Simulation summary

SrCa2SSe2 (space group Immm) by PET-MAD-S 1.6 (machine-learned potential) (remark: without LO-TO splitting) -> maximum zone-center phonon frequency (no LO-TO splitting) 221 cm-1
SrCu4P2 (space group R-3m) by PBEsol (remark: without LO-TO splitting) -> maximum zone-center phonon frequency (no LO-TO splitting) 298 cm-1
ScRh6P4 (space group P-6) by r2SCAN (remark: has imaginary modes; without LO-TO splitting) -> maximum zone-center phonon frequency (no LO-TO splitting) 470 cm-1
Y6Sc2CN (space group P4/mmm) by SevenNet-0 (machine-learned potential) (remark: without LO-TO splitting) -> maximum zone-center phonon frequency (no LO-TO splitting) 439 cm-1
Zr4CuGa (space group I422) by PBEsol (remark: without LO-TO splitting) -> maximum zone-center phonon frequency (no LO-TO splitting) 273 cm-1
cyclohexasulfur (sulfur), at p = 1 GPa by SevenNet-l3i5+D3(BJ) (machine-learned potential) (remark: doubtful: it relaxed to a cell whose proportions differ from the given one's by over 8%; without LO-TO splitting) -> maximum zone-center phonon frequency (no LO-TO splitting) 494 cm-1 [observed: S (R-3) at ambient pressure: highest zone-centre phonon 471 cm⁻¹ (183 K, Raman)]
MgNi2O3 (space group Cmmm) by PBEsol (remark: without LO-TO splitting) -> maximum zone-center phonon frequency (no LO-TO splitting) 713 cm-1
MgSO4 (magnesium sulfate) (space group I41/amd) by PBEsol (remark: without LO-TO splitting) -> maximum zone-center phonon frequency (no LO-TO splitting) 1130 cm-1 [observed: MgSO4 (Pnma): highest zone-centre phonon 1256 cm⁻¹ (powder, Raman spectroscopy)]
Na3As (sodium arsenide) (space group P63/mmc) by r2SCAN (remark: without LO-TO splitting) -> maximum zone-center phonon frequency (no LO-TO splitting) 217 cm-1
NiHgF6 (space group R-3) by PET-OMat-S (machine-learned potential) (remark: without LO-TO splitting) -> maximum zone-center phonon frequency (no LO-TO splitting) 571 cm-1
BeHF (space group I212121), -3% equibiaxial strain in (100) by r2SCAN (remark: without LO-TO splitting) -> maximum zone-center phonon frequency (no LO-TO splitting) 2053 cm-1
MgCdInBi (space group Pmmm), uniaxially strained by -2.4% along [001] by PBEsol (remark: without LO-TO splitting) -> maximum zone-center phonon frequency (no LO-TO splitting) 172 cm-1
CuO (cupric oxide) (space group P42/mmc), +4.5% (100) biaxial strain, out-of-plane dimension fixed by PBEsol (remark: without LO-TO splitting) -> maximum zone-center phonon frequency (no LO-TO splitting) 443 cm-1 [observed: unstrained CuO (monoclinic (tenorite), C2/c): highest zone-centre phonon 625 cm⁻¹ (powder, 300 K, Raman spectroscopy)]
Cu2In4SbPTe4 (space group C222) by r2SCAN (remark: without LO-TO splitting) -> maximum zone-center phonon frequency (no LO-TO splitting) 295 cm-1
Ga3BP3Sb (space group P3m1) by r2SCAN (remark: without LO-TO splitting) -> maximum zone-center phonon frequency (no LO-TO splitting) 572 cm-1
In5AlP3Sb3 (space group P3m1) by SevenNet-0 (machine-learned potential) (remark: without LO-TO splitting) -> maximum zone-center phonon frequency (no LO-TO splitting) 403 cm-1
NbW4Mo (space group C2/m), uniaxially strained by -3% along [010] by r2SCAN (remark: without LO-TO splitting) -> maximum zone-center phonon frequency (no LO-TO splitting) 272 cm-1
MgAu2SiS4 (space group I-42m) by r2SCAN (remark: without LO-TO splitting) -> maximum zone-center phonon frequency (no LO-TO splitting) 483 cm-1
Sr6Te5Se (space group C2/m) by r2SCAN+rVV10 (remark: without LO-TO splitting) -> maximum zone-center phonon frequency (no LO-TO splitting) 155 cm-1
ordered Si0.5Ge0.25Sn0.25 (space group Cm), -1.5% [010] uniaxial strain, lateral dimensions fixed by GFN1-xTB (tight binding) (remark: without LO-TO splitting) -> maximum zone-center phonon frequency (no LO-TO splitting) 479 cm-1
chalcopyrite ZnGeAs2 (space group I-42d), +3.6% biaxial strain in the (110) plane, other dimensions held by r2SCAN (remark: without LO-TO splitting) -> maximum zone-center phonon frequency (no LO-TO splitting) 254 cm-1 [observed: unstrained ZnGeAs2 (I-42d): highest zone-centre phonon 276 cm⁻¹ (room-temperature micro-Raman)]
Mg2Si (space group Pnma) by r2SCAN (remark: without LO-TO splitting) -> maximum zone-center phonon frequency (no LO-TO splitting) 344 cm-1 [observed: Mg2Si (Fm-3m): highest zone-centre phonon 267 cm⁻¹ (at 300 K)]
Cu3N (space group Pm-3m), +1.5% biaxial strain in the (001) plane by PBEsol (remark: without LO-TO splitting) -> maximum zone-center phonon frequency (no LO-TO splitting) 702 cm-1 [observed: Cu3N (cubic anti-ReO3, Pm-3m): highest zone-centre phonon 629.1 cm⁻¹ (film, FTIR reflectivity and transmissivity)]
MgCdZn4O6 (space group Cm) by MACE-MPA-0 (machine-learned potential) (remark: without LO-TO splitting) -> maximum zone-center phonon frequency (no LO-TO splitting) 511 cm-1